Calculated properties

Crystal	Symmetry	Theory	Remark	Result	expt.
BaGeP₂S₆	#4	HSE06 hybrid DFT	-	calculated smallest direct band-gap energy Eg,dir 3.35 eV	-
Cs2PbI2Cl2	I4/mmm	r2SCAN+rVV10	-	calculated smallest direct band-gap energy Eg,dir 2.73 eV	optical gap = 3.04 eV (direct, exciton absorption subtracted, UV-vis diffuse reflectance)
PrOS	#64	HSE06 hybrid DFT	4f levels left out	calculated smallest direct band-gap energy Eg,dir 3.04 eV	-
M-Nb₂O₅	-	HSE06 hybrid DFT	-	calculated smallest direct band-gap energy Eg,dir 3.28 eV	Nb2O5 (orthorhombic, Pbam): band gap = 3.5 eV
Cr₂S₃	#182	r2SCAN meta-GGA	-	calculated smallest direct band-gap energy Eg,dir 0.69 eV	Cr2S3 (R-3): band gap = 0.98 eV (powder, UV-Vis absorption)
TmAg₂AsS₄	#3	HSE06 hybrid DFT	4f levels left out	calculated smallest direct band-gap energy Eg,dir 2.23 eV	-
Rb₃(BF₄)(BH₄)₂	#44	HSE06 hybrid DFT	-	calculated smallest direct band-gap energy Eg,dir 7.50 eV	-
HgICl	#26	HSE06 hybrid DFT	-	calculated smallest direct band-gap energy Eg,dir 2.29 eV	-
AlP	#61	r2SCANh	-	calculated smallest direct band-gap energy Eg,dir 3.12 eV; calculated density 2.25 g/cc	AlP (F-43m): density = 2.38 g/cm³ (298 K); AlP (phase not stated): smallest direct gap = 3.62 eV (77 K)
TlSeO₄	#155	HSE06 hybrid DFT	-	calculated smallest direct band-gap energy Eg,dir 3.88 eV; calculated density 5.58 g/cc; energy above the lowest-energy combination of other phases 20 meV atom⁻¹	-
MgPt₃O₆	#65	HSE06 hybrid DFT	-	calculated smallest direct band-gap energy Eg,dir 1.40 eV	-
CsKPtAs₂	#63	HSE06 hybrid DFT	-	calculated smallest direct band-gap energy Eg,dir 1.62 eV	-
Zn2AlSbTe2	Imm2	HSE06 hybrid DFT	-	calculated smallest direct band-gap energy Eg,dir 2.25 eV	-
Rb₂MgCrF₆	#123	HSE06 hybrid DFT	-	calculated smallest direct band-gap energy Eg,dir 3.49 eV; calculated density 4.13 g/cc	-
CrVMo₂O₆	#148	r2SCAN+U	-	calculated smallest direct band-gap energy Eg,dir 1.31 eV	-
SrZr₂N₂I₄	#11	HSE06 hybrid DFT	-	calculated smallest direct band-gap energy Eg,dir 2.15 eV	-
NaMgSb	P4/nmm	HSE06 hybrid DFT	-	calculated smallest direct band-gap energy Eg,dir 1.73 eV; calculated density 3.40 g/cc; energy above the lowest-energy combination of other phases -118 meV atom⁻¹	-
TiO(SeO₄)	#19	HSE06 hybrid DFT	-	calculated smallest direct band-gap energy Eg,dir 4.52 eV	-
CoMn₃Te₄	#121	r2SCAN+rVV10	-	calculated smallest direct band-gap energy Eg,dir 0.53 eV	-
LaAgOS	#129	HSE06 hybrid DFT	-	calculated smallest direct band-gap energy Eg,dir 2.38 eV	-
NaAlTe2	Pna21	HSE06 hybrid DFT	-	calculated smallest direct band-gap energy Eg,dir 3.06 eV	-
Na₄CrSe₂Br₃	#166	r2SCAN+rVV10	-	calculated smallest direct band-gap energy Eg,dir 1.34 eV	-
ThMg₂Ge₂	#164	HSE06 hybrid DFT	-	calculated smallest direct band-gap energy Eg,dir 0.57 eV	-
Ag₃NbSe₄	#215	HSE06 hybrid DFT	-	calculated smallest direct band-gap energy Eg,dir 2.57 eV	-